DFT results

## C-type yttrium oxide, complex formed by a fluorine substitutional on oxygen and a calcium substitutional on yttrium
HSE results
E_bind (Ca(Y)× + F(O)• -> (Ca(Y)–F(O))•, positive = bound): 0.30 eV
E_bind (Ca(Y)′ + F(O)• -> (Ca(Y)–F(O))×, positive = bound): 0.54 eV

## C3H12GaN (R3m)
HSE06+D3 results
V/N: 9.3 A^3/atom
observed: volume = 9.78 Å³/atom (150 K, diffraction)

## Au1 Ni2 Y2 (Cmmm), (110) surface, Y termination above Ni
r²SCAN results
azimuthally averaged tensile surface stress: 1.3 N/m

## CuHg2GaSe4 (I-4)
SevenNet-l3i5 (machine-learned potential) results
remark: without LO-TO splitting
maximum zone-center phonon frequency (no LO-TO splitting): 219 cm-1

## Ge3 Sn1 (P-4m2), +0.5% biaxial strain in the (001) plane
GGA-PBEsol results
V/N: 25.8 A^3/atom

## Pt2Si (I4/mmm)
r²SCAN results
density of states at the Fermi level with spin-orbit coupling: 0.25 per eV per atom
E_coh with spin-orbit coupling: 5.71 eV per atom

## MnAmTeO6 (C2/c)
r²SCAN+U results
Mn local moment: 3.41 Bohr magnetons
Am local moment: 5.41 Bohr magnetons

## Li2BaMg2Si2 (R-3m), holes
r²SCAN + spin-orbit coupling results
remark: The undoped crystal's own electrons and holes change the coefficient by 10 μV/K or more up to 10²⁰ per cm³ at 300 K, up to 10²⁰ at 600 K and up to 10²⁰ at 900 K, and the second set's often at heavier doping and lower temperature too. Those values, of which some even have their sign reversed, hang on the overlap, and on giving electrons and holes the same relaxation time. r2SCAN can close a real gap. HSE06 gives these bands no gap
(PF/τ)_max (300 K): 4.5 ×10¹⁰ W/(m K² s)
(PF/τ)_max (600 K): 12 ×10¹⁰ W/(m K² s)
(PF/τ)_max (900 K): 26 ×10¹⁰ W/(m K² s)

## Mg2 Pd1 Sr2 (C2/c)
r²SCAN results
remark: metallic, and in good metals electrons carry most of the heat
B/G ratio: 2.44
P-wave velocity VP: 3.53 km s⁻¹
speed of sound (transverse waves): 1.82 km s⁻¹
average acoustic velocity: 2.04 km s⁻¹
characteristic Debye temperature Θ: 195 K
theoretical minimum κL: 0.41 W/mK

## wurtzite magnesium selenide, +1.5% uniaxial strain along [1-100]
GGA-PBEsol results
E_strained − E_unstrained: 0.739 meV per atom
uniaxial stress σ (positive in tension): 0.622 GPa

## C2 Mg1 Na2 O6 (R-3)
optB86b-vdW results
enthalpy of formation: -2.01 eV per atom

## Ca1 Ru1 Sc2 (P4/mmm), 99Ru Mössbauer spectrum
r²SCAN results
Ru isomer shift relative to Ru metal: 0.03 mm/s
quadrupole coupling eQV_zz at the Ru site: 0.41 mm/s
EFG Vzz (Ru): 5.28 ×10²¹ V/m²
EFG asymmetry (Ru): 0.00

## La2Ni4InSi3 (P-4m2)
r²SCAN results
bulk resistivity times mean free path along the axis where the product is largest: 26.0 ×10⁻¹⁶ Ω m²

## Ac1 N4 Na2 Tc1 (Pmn2_1)
r²SCAN results
enthalpy of formation: -0.65 eV per atom

## AgC3O2N4H3 (P-1)
r²SCAN and r²SCAN+rVV10 results
highest longitudinal-optic (LO) polar mode frequency: 3220 cm-1

## Mn1 Ru3 (P6_3/mmc)
r²SCAN results
bulk resistivity times mean free path along the axis where the product is largest: 9.30 ×10⁻¹⁶ Ω m²
current spin polarisation P: 22 %

## titanium oxyfluoride (TiOF2) (C222_1)
r²SCAN results
average volume of titanium atoms by Bader partitioning: 6.9 Å³
average volume of oxygen atoms by Bader partitioning: 15.2 Å³
average volume of fluorine atoms by Bader partitioning: 13.8 Å³

## amorphous W74Ni26
r²SCAN results
remark: a learned potential made the glass
specific heat capacity in the harmonic approximation at 500 K: 0.162 J g⁻¹ K⁻¹
specific heat capacity in the harmonic approximation at 600 K: 0.163 J g⁻¹ K⁻¹

## Mn2Al5 (P63/mmc), double counting: fixed, bands: pbesol, kelvin: 600
PBEsol+DMFT at 600 K with a fixed double counting results
magnetic-ion contribution to the states at the poorer edge of the DMFT gap (0 if there is no gap or a wide band sets it): 0.00 %

## Ba8 In8 O19 (Cm), electrons in the conduction band
r²SCAN + spin-orbit coupling results
(PF/τ)_max (300 K): 3.1 ×10¹⁰ W/(m K² s)
(PF/τ)_max (600 K): 8.2 ×10¹⁰ W/(m K² s)
(PF/τ)_max (900 K): 13 ×10¹⁰ W/(m K² s)

## Ag1 F1 O2 Se1 (P2_1/m), on the lattice of NaSeO2F
HSE results
avg. NN distance rNN: 1.845 Å
average distance from the Ag site to its 7 nearest neighbors: 2.554 Å

## Al1 Mg1 Sc1 Te4 (I-4), -0.5% uniaxial strain along [110]
SevenNet-0 (machine-learned potential) results
E_strained − E_unstrained: 0.093 meV per atom
uniaxial stress σ (positive in tension): -0.174 GPa

## V2Ru2SbAs (Pm)
r²SCAN results
effective electron mass at 9° to the [101] direction: 0.55 m_e
effective electron mass at 9° to the [10−1] direction: 0.58 m_e
conduction-band effective mass along b: 0.60 m_e

## C3H8BrNPd (P2_1/c)
r²SCAN+rVV10 shifted to the HSE06 gap results
absorption threshold for vertical transitions at α = 1 μm⁻¹: 4.51 eV
calculated onset–gap separation (E_onset − E_gap): 0.15 eV
absorption threshold for vertical transitions at α = 10 μm⁻¹: 4.74 eV
direct optical absorption coefficient α at λ = 589 nm: 0.00 per μm
photovoltaic efficiency limit of a 0.5 μm film from direct optical transitions: 0.0 %

## Os1 Sb1 Se1 (P2_1/c), at 600 K
r²SCAN results
third- to second-order force ratio F3/F2 in percent at classical thermal displacements: 16
four-phonon percentage of the total scattering rate of heat-carrying phonons: 5
tunnelling contribution as a percentage of thermal conductivity: 1

## Ca2 O6 Ta1 W1 (P2_1/m)
r²SCAN results
Néel transition temperature: 222 K
TMF: 425 K
Weiss constant θ: -404 K
energy span of the magnon dispersion: 95 meV
highest magnon speed: 51 km s⁻¹
slowest magnon speed: 15 km s⁻¹

## BaAg2Zn3 (Cmcm)
r²SCAN results
bulk modulus B0: 57 GPa

## Co5 Mn1 (P4/mmm)
r²SCAN results
C11: 272 GPa
C12: 147 GPa
C13: 143 GPa
C33: 259 GPa
C44: 149 GPa
C66: 152 GPa

## Bi1 In1 Sr2 Te5 (Cmc2_1)
HSE results
calculated band gap Eg: 1.38 eV

## 2H-WSe2 (P63/mmc)
r²SCAN results
temperature derivative of the conduction band minimum energy at 300 K without thermal expansion: -0.17 meV/K
zero-point shift ΔE_CBM excluding lattice expansion: -22 meV
phonon-induced CBM shift at T = 300 K in a fixed cell: -58 meV

## Ca2 Cl8 Pu1 Rb1 (P2/m)
r²SCAN+U results
mean Bader charge on rubidium atoms: 0.86 e
mean Bader charge on calcium atoms: 1.63 e
mean Bader charge on plutonium atoms: 2.09 e
mean Bader charge on chlorine atoms: -0.78 e

## Hf1 S2 Se2 Ta1 (Cm), isolated sheet, 1 layer
r²SCAN+D3(BJ) results
cleavage energy Ecl: 0.41 J/m2